DFT results

Compound	Symmetry	Functional	Result	lab value
Co<sub>2</sub>Ni<sub>2</sub>PdPt<sub>5</sub>	P2/m	PET-OMat-S (machine-learned potential)	atomic volume 14 Å^3/atom	-
F<sub>6</sub>TiTlV	C2/c	r2SCAN+U shifted to the HSE06 gap	direct absorption edge (α = 1 μm⁻¹) 2.82 eV; calculated E<sub>onset</sub> − E<sub>g</sub> 0.01 eV; direct absorption edge (α = 10 μm⁻¹) 6.40 eV; direct absorption coefficient at 589 nm 0.00 per μm; ideal solar conversion efficiency of a 0.5 micron thick PV cell without phonon-assisted absorption 2.7 %	-
CdC<sub>2</sub>O<sub>4</sub>·3H<sub>2</sub>O	P-1	r2SCAN+rVV10	atomic volume 9 Å^3/atom	volume = 9.67 Å³/atom (100 K, diffraction)
BiIRaSr	R3m	r2SCAN+rVV10	atomic volume 45 Å^3/atom	-